Calculated properties

SrRbCO3F (P-6m2, No. 187); PBEsol; lowest optical-branch frequency at the BZ center (negative for an imaginary mode): 85.21 cm^-1; average linear CTE at room temperature: 17.62 ppm/°C; basal-plane linear expansion coefficient α⊥ at room temperature: 21.61 ppm/°C; linear thermal expansivity along c at room temperature: 9.646 ppm/°C; Grüneisen constant γ at room temperature: 1.360; Cp at room temperature: 133.42 J/(mol K)
ordered In0.4Al0.6P (I-4m2, No. 119); r2SCAN; lowest optical-branch frequency at the BZ center (negative for an imaginary mode): 61.99 cm^-1; average linear CTE at room temperature: 3.335 ppm/°C; Grüneisen constant γ at room temperature: 0.518; Cp at room temperature: 42.76 J/(mol K); absolute entropy at 298.15 K: 50.82 J/(mol K)
BaTa2O6 (barium metatantalate) (P-31m, No. 162); r2SCAN; lowest optical-branch frequency at the BZ center (negative for an imaginary mode): 26.57 cm^-1; average linear CTE at room temperature: 4.822 ppm/°C; Grüneisen constant γ at room temperature: 0.604; Cp at room temperature: 171.99 J/(mol K); absolute entropy at 298.15 K: 212.94 J/(mol K)
ordered In0.4Ga0.2Al0.4P (I-4m2, No. 119); PBEsol; lowest optical-branch frequency at the BZ center (negative for an imaginary mode): 59.74 cm^-1; ⟨ε∞⟩: 9.881; average linear CTE at room temperature: 3.333 ppm/°C; Grüneisen constant γ at room temperature: 0.479; Cp at room temperature: 43.50 J/(mol K); absolute entropy at 298.15 K: 54.90 J/(mol K)
CuSrSF (P4/nmm, No. 129); PBEsol; lowest optical-branch frequency at the BZ center (negative for an imaginary mode): 76.70 cm^-1; average linear CTE at room temperature: 20.58 ppm/°C; Grüneisen constant γ at room temperature: 1.995; Cp at room temperature: 95.92 J/(mol K); absolute entropy at 298.15 K: 129.52 J/(mol K)
ScMgNO (P4/mmm, No. 123); PET-OMAD-S (machine-learned potential); lowest optical-branch frequency at the BZ center (negative for an imaginary mode): 249.5 cm^-1; average linear CTE at room temperature: 8.846 ppm/°C; basal-plane linear expansion coefficient α⊥ at room temperature: 10.25 ppm/°C; linear thermal expansivity along c at room temperature: 6.042 ppm/°C; Grüneisen constant γ at room temperature: 1.595; Cp at room temperature: 77.16 J/(mol K)
Be2SbN3 (Cmc21, No. 36); PBEsol; lowest optical-branch frequency at the BZ center (negative for an imaginary mode): 138.2 cm^-1; ⟨ε∞⟩: 6.442; average linear CTE at room temperature: 4.647 ppm/°C; Grüneisen constant γ at room temperature: 0.920; Cp at room temperature: 90.90 J/(mol K); absolute entropy at 298.15 K: 66.60 J/(mol K)
ordered Ge0.5Si0.5SSe (C2, No. 5); r2SCAN; lowest optical-branch frequency at the BZ center (negative for an imaginary mode): 65.15 cm^-1; average linear CTE at room temperature: 10.62 ppm/°C; Grüneisen constant γ at room temperature: 0.506; Cp at room temperature: 66.21 J/(mol K); absolute entropy at 298.15 K: 90.93 J/(mol K)
hcp palladium (Pd); PBEsol; lowest optical-branch frequency at the BZ center (negative for an imaginary mode): 74.04 cm^-1; average linear CTE at room temperature: 10.63 ppm/°C; Grüneisen constant γ at room temperature: 2.283; Cp at room temperature: 25.80 J/(mol K); absolute entropy at 298.15 K: 37.17 J/(mol K); vs lab value: Pd (Fm-3m): linear thermal expansion coefficient = 11.8 10⁻⁶/K (298 K, CRC Handbook value), standard entropy = 8.9 cal/(mol K) (298 K); Pd (fcc, Fm-3m): Grüneisen parameter = 2.18, heat capacity = 26 J/(mol K) (298 K)
SnNiSc (F-43m, No. 216); PBEsol; lowest optical-branch frequency at the BZ center (negative for an imaginary mode): 172.9 cm^-1; average linear CTE at room temperature: 10.63 ppm/°C; Grüneisen constant γ at room temperature: 1.569; Cp at room temperature: 73.98 J/(mol K); absolute entropy at 298.15 K: 102.18 J/(mol K)
ordered AlP0.25As0.75 (I-42m, No. 121); r2SCAN; lowest optical-branch frequency at the BZ center (negative for an imaginary mode): 114.3 cm^-1; average linear CTE at room temperature: 3.839 ppm/°C; Grüneisen constant γ at room temperature: 0.572; Cp at room temperature: 43.24 J/(mol K); absolute entropy at 298.15 K: 50.04 J/(mol K)
VScB4 (P6/mmm, No. 191); PET-OMAD-S (machine-learned potential); lowest optical-branch frequency at the BZ center (negative for an imaginary mode): 275.6 cm^-1; average linear CTE at room temperature: 6.789 ppm/°C; basal-plane linear expansion coefficient α⊥ at room temperature: 5.413 ppm/°C; linear thermal expansivity along c at room temperature: 9.542 ppm/°C; Grüneisen constant γ at room temperature: 1.460; Cp at room temperature: 93.48 J/(mol K)
Al2Ru (Fddd, No. 70); PET-OMAD-S (machine-learned potential); lowest optical-branch frequency at the BZ center (negative for an imaginary mode): 124.2 cm^-1; average linear CTE at room temperature: 8.511 ppm/°C; Grüneisen constant γ at room temperature: 1.609; Cp at room temperature: 65.49 J/(mol K); absolute entropy at 298.15 K: 66.99 J/(mol K); vs lab value: heat capacity = 62.01 J/(mol K) (orthorhombic TiSi2 type, ceramic, 300 K, laser flash)
CuSbSn (F-43m, No. 216); PBEsol; lowest optical-branch frequency at the BZ center (negative for an imaginary mode): 94.03 cm^-1; Cp at room temperature: 75.84 J/(mol K); absolute entropy at 298.15 K: 139.23 J/(mol K)
SnHfSe (P4/nmm, No. 129); PBEsol; lowest optical-branch frequency at the BZ center (negative for an imaginary mode): 74.45 cm^-1; average linear CTE at room temperature: 10.95 ppm/°C; basal-plane linear expansion coefficient α⊥ at room temperature: 12.88 ppm/°C; linear thermal expansivity along c at room temperature: 7.098 ppm/°C; Grüneisen constant γ at room temperature: 1.863; Cp at room temperature: 73.89 J/(mol K)
LuZr3N4 (Pm-3m); PET-OMAD-S (machine-learned potential); lowest optical-branch frequency at the BZ center (negative for an imaginary mode): 161.5 cm^-1; average linear CTE at room temperature: 6.465 ppm/°C; Grüneisen constant γ at room temperature: 1.572; Cp at room temperature: 158.96 J/(mol K); absolute entropy at 298.15 K: 156.48 J/(mol K)
MgCa3O (Pm-3m, No. 221); r2SCAN; lowest optical-branch frequency at the BZ center (negative for an imaginary mode): 157.4 cm^-1; average linear CTE at room temperature: 19.91 ppm/°C; Grüneisen constant γ at room temperature: 1.651; Cp at room temperature: 121.85 J/(mol K); absolute entropy at 298.15 K: 156.30 J/(mol K)
Au2Hf (I4/mmm, No. 139); PET-OMAD-S (machine-learned potential); lowest optical-branch frequency at the BZ center (negative for an imaginary mode): 104.0 cm^-1; average linear CTE at room temperature: 11.24 ppm/°C; basal-plane linear expansion coefficient α⊥ at room temperature: 12.78 ppm/°C; linear thermal expansivity along c at room temperature: 8.168 ppm/°C; Grüneisen constant γ at room temperature: 2.434; Cp at room temperature: 75.09 J/(mol K)
BaAgBi (P-6m2); PBEsol; lowest optical-branch frequency at the BZ center (negative for an imaginary mode): 44.63 cm^-1; average linear CTE at room temperature: 16.14 ppm/°C; basal-plane linear expansion coefficient α⊥ at room temperature: 12.84 ppm/°C; linear thermal expansivity along c at room temperature: 22.73 ppm/°C; Grüneisen constant γ at room temperature: 1.463; Cp at room temperature: 75.66 J/(mol K)
TiIrSi (Pnma); PBEsol; lowest optical-branch frequency at the BZ center (negative for an imaginary mode): 95.48 cm^-1; average linear CTE at room temperature: 6.838 ppm/°C; Grüneisen constant γ at room temperature: 1.771; Cp at room temperature: 68.07 J/(mol K); absolute entropy at 298.15 K: 80.94 J/(mol K)
SnGeSi4 (Imm2, No. 44); PBEsol; lowest optical-branch frequency at the BZ center (negative for an imaginary mode): 73.30 cm^-1; average linear CTE at room temperature: 2.981 ppm/°C; Grüneisen constant γ at room temperature: 0.440; Cp at room temperature: 128.46 J/(mol K); absolute entropy at 298.15 K: 155.88 J/(mol K)
SnInCu (F-43m, No. 216); PET-OMAD-S (machine-learned potential); lowest optical-branch frequency at the BZ center (negative for an imaginary mode): 121.8 cm^-1; average linear CTE at room temperature: 21.72 ppm/°C; Grüneisen constant γ at room temperature: 2.203; Cp at room temperature: 76.08 J/(mol K); absolute entropy at 298.15 K: 130.05 J/(mol K)
AlPtRuTi (P4mm, No. 99); PET-OMAD-S (machine-learned potential); lowest optical-branch frequency at the BZ center (negative for an imaginary mode): 124.6 cm^-1; average linear CTE at room temperature: 9.105 ppm/°C; basal-plane linear expansion coefficient α⊥ at room temperature: 7.671 ppm/°C; linear thermal expansivity along c at room temperature: 11.97 ppm/°C; Grüneisen constant γ at room temperature: 2.066; Cp at room temperature: 93.12 J/(mol K)
La2AsSe (P4/mmm, No. 123); PBEsol; lowest optical-branch frequency at the BZ center (negative for an imaginary mode): 76.54 cm^-1; average linear CTE at room temperature: 9.989 ppm/°C; basal-plane linear expansion coefficient α⊥ at room temperature: 10.04 ppm/°C; linear thermal expansivity along c at room temperature: 9.881 ppm/°C; Grüneisen constant γ at room temperature: 1.561; Cp at room temperature: 98.96 J/(mol K)
AgAlSiS4 (I-4); PET-OMAD-S (machine-learned potential); lowest optical-branch frequency at the BZ center (negative for an imaginary mode): 66.76 cm^-1; average linear CTE at room temperature: 9.633 ppm/°C; Grüneisen constant γ at room temperature: 0.692; Cp at room temperature: 150.36 J/(mol K); absolute entropy at 298.15 K: 192.29 J/(mol K)
rutile-type silicon dioxide (SiO2); r2SCAN; lowest optical-branch frequency at the BZ center (negative for an imaginary mode): 233.7 cm^-1; average linear CTE at room temperature: 3.888 ppm/°C; basal-plane linear expansion coefficient α⊥ at room temperature: 5.014 ppm/°C; linear thermal expansivity along c at room temperature: 1.635 ppm/°C; Grüneisen constant γ at room temperature: 1.225; Cp at room temperature: 41.10 J/(mol K); vs lab value: linear thermal expansion coefficient = 8 10⁻⁶/K (stishovite, along a, 291 to 773 K), linear thermal expansion coefficient = 4.1 10⁻⁶/K (stishovite, along c, 298 to 673 K), Grüneisen parameter = 1.2 (stishovite), heat capacity = 43.03 J/(mol K) (stishovite, 298 K, calorimetry)
cristobalite-type boron phosphate (BPO4) (I-4, No. 82), at 4 GPa; PET-OMAD-S (machine-learned potential); lowest optical-branch frequency at the BZ center (negative for an imaginary mode): 247.4 cm^-1; average linear CTE at room temperature: 7.869 ppm/°C; Grüneisen constant γ at room temperature: 0.686; Cp at room temperature: 78.84 J/(mol K); absolute entropy at 298.15 K: 62.52 J/(mol K); vs lab value: BPO4 (I-4) at ambient pressure: linear thermal expansion coefficient = 9 10⁻⁶/K (298 to 1273 K)
NbAl3 (niobium trialuminide) (P4/mmm, No. 123); r2SCAN; lowest optical-branch frequency at the BZ center (negative for an imaginary mode): 102.1 cm^-1; average linear CTE at room temperature: 11.20 ppm/°C; basal-plane linear expansion coefficient α⊥ at room temperature: 11.68 ppm/°C; linear thermal expansivity along c at room temperature: 10.25 ppm/°C; Grüneisen constant γ at room temperature: 1.671; Cp at room temperature: 92.64 J/(mol K)
HfCu2P2 (P-3m1, No. 164); r2SCAN; lowest optical-branch frequency at the BZ center (negative for an imaginary mode): 109.8 cm^-1; average linear CTE at room temperature: 11.96 ppm/°C; Grüneisen constant γ at room temperature: 2.042; Cp at room temperature: 116.15 J/(mol K); absolute entropy at 298.15 K: 156.25 J/(mol K)
CuBa2O2F (R-3m, No. 166); PBEsol; lowest optical-branch frequency at the BZ center (negative for an imaginary mode): 45.89 cm^-1; ⟨ε∞⟩: 3.739; average linear CTE at room temperature: 17.39 ppm/°C; Grüneisen constant γ at room temperature: 1.416; Cp at room temperature: 136.32 J/(mol K); absolute entropy at 298.15 K: 205.08 J/(mol K)
MgSnO3 (R3c); PET-OMAD-S (machine-learned potential); lowest optical-branch frequency at the BZ center (negative for an imaginary mode): 185.0 cm^-1; average linear CTE at room temperature: 7.887 ppm/°C; Grüneisen constant γ at room temperature: 1.340; Cp at room temperature: 95.70 J/(mol K); absolute entropy at 298.15 K: 83.40 J/(mol K)
ordered AlAs0.5Sb0.5 (R3m, No. 160); r2SCAN; lowest optical-branch frequency at the BZ center (negative for an imaginary mode): 64.68 cm^-1; average linear CTE at room temperature: 4.987 ppm/°C; basal-plane linear expansion coefficient α⊥ at room temperature: 5.273 ppm/°C; linear thermal expansivity along c at room temperature: 4.417 ppm/°C; Grüneisen constant γ at room temperature: 0.670; Cp at room temperature: 44.94 J/(mol K)